Simulation summary

r2SCAN run on triclinic AlSi (aluminum silicide) (P-1) finished: ΔEf = 0.14 eV atom⁻¹
PBEsol run on monoclinic Hg4CdSe2S3 (C2) finished: ΔEf = -0.26 eV atom⁻¹
r2SCAN run on trigonal NaAgCu2Se2 (sodium silver copper selenide) (P-3m1) finished: ΔEf = -0.43 eV atom⁻¹
r2SCAN+rVV10 run on orthorhombic NbBa3As3O (Pnma) finished: ΔEf = -1.69 eV atom⁻¹
revPBE run on A15 Nb3Sn (Pm-3n) finished: ΔEf = -0.16 eV atom⁻¹; vs measured: NbSn0.3333 (alloy, Pm-3n): formation enthalpy = -21.59 kJ/mol (298 K, Knudsen effusion mass spectrometry at high temperature)
WC run on YZn2Al2 (I4/mmm) finished: ΔEf = -0.43 eV atom⁻¹
BLYP run on hexagonal intermetallic Hf2Nb2Al3 (P6/mmm) finished: ΔEf = -0.20 eV atom⁻¹
SOGGA run on rhombohedral PdPtBr6 (palladium platinum bromide) (R-3) (remark: doubtful: a missing or small moment may come from starting with too little spin, or none) finished: ΔEf = -0.37 eV atom⁻¹
r2SCAN run on tetragonal Sc4SiS3 (I4/mmm) finished: ΔEf = -1.82 eV atom⁻¹
r2SCAN+rVV10 run on rhombohedral P4N3Cl11 (R3) finished: ΔEf = -0.77 eV atom⁻¹
r2SCAN run on ScRu6P4 (P-6m2) finished: ΔEf = -0.79 eV atom⁻¹
PBEsol+D3(BJ) run on monoclinic RbCsH4As2 (Pm) (remark: doubtful: it includes the strain energy of another functional's geometry) finished: ΔEf = -0.21 eV atom⁻¹
r2SCAN run on cubic YRhSb (yttrium rhodium antimonide) (F-43m), non-spin-polarized finished: ΔEf = -1.05 eV atom⁻¹
PBEsol run on triclinic Y4Hf3O12 (yttrium hafnium oxide) (P-1) finished: ΔEf = -3.73 eV atom⁻¹
HSE06 run on rhombohedral UCaO4 finished: ΔEf = -3.38 eV atom⁻¹; vs measured: formation enthalpy = -2002 kJ/mol
PET-MAD-S 1.6 (machine-learned potential) run on monoclinic InGa2Al2As5 (indium gallium aluminum arsenide) (Cm) finished: ΔEf = -0.13 eV atom⁻¹
r2SCAN+rVV10 run on tetragonal In3ClF2 (P4/nmm) finished: ΔEf = -1.56 eV atom⁻¹
B3LYP run on Pb7BeTi8O24 (Pm) finished: ΔEf = -2.60 eV atom⁻¹
r2SCAN run on CuAuGa2 (Imm2) finished: ΔEf = -0.07 eV atom⁻¹
r2SCAN+SOC run on SrPt2SbGe (P4/nmm) finished: ΔEf = -0.79 eV atom⁻¹
r2SCAN run on tetragonal intermetallic Mn4Fe2PbSn (P-4m2) (remark: not the ground state; doubtful: it includes the strain energy of another functional's geometry) finished: ΔEf = 0.27 eV atom⁻¹
r2SCAN+rVV10 run on monoclinic C17H18O2 (P21) finished: ΔEf = -0.13 eV atom⁻¹
r2SCAN run on tetragonal VSbO4 (I41/a) finished: ΔEf = -1.97 eV atom⁻¹
vdW-DF-C09 run on tetragonal Hf2InGe (hafnium indium germanide) (P4/mmm) (remark: doubtful: it includes the strain energy of another functional's geometry) finished: ΔEf = -0.33 eV atom⁻¹